In the gas phase, potassium (K) has an ionization energy of 4.34 eV as a free atom. Germanium (Ge) has an ionization energy of 7.90 eV.